Reported measurements

composition & method & cell volume V [Å³] \\
\hline
Co2FeGa (L2_1, Fm-3m, Z = 4) & experiment & 188.8 \\
C (diamond, Fd-3m, 8 atoms per cell) & experiment & 45.5 \\
MnBi (NiAs type, P63/mmc, Z = 2) & experiment & 97.87 \\
Cs2NaYbCl6 (cubic elpasolite, Fm-3m, Z = 4, 10 K, elastic neutron diffraction) & experiment & 1188 \\
VO2 (Pnma, Z = 4, diffraction) & experiment & 134.5 \\
PuNi2 (Fd-3m, Z = 8, X-ray diffraction) & experiment & 364.1 \\
Rb2Ba3P4O14 (P212121, 92 atoms per cell, 173 K, diffraction) & experiment & 1552 \\
GdCu4Ag (AuBe5 type, F-43m, 24 atoms per cell, powder, X-ray diffraction) & experiment & 367.5 \\